Simulation summary

rock-salt AgBr (Fm-3m) by r²SCAN => calculated electronic band gap 1.25 eV; vs experimental value: band gap 2.5 eV (powder, UV-vis diffuse reflectance)